The first ionisation energy of the americium (Am) atom is 576 kJ/mol. The element rhodium (Rh) has a first ionisation energy of 720 kJ/mol. The first ionisation energy of tantalum (Ta) is 728 kJ/mol. The first ionisation energy of titanium (Ti) is 659 kJ/mol.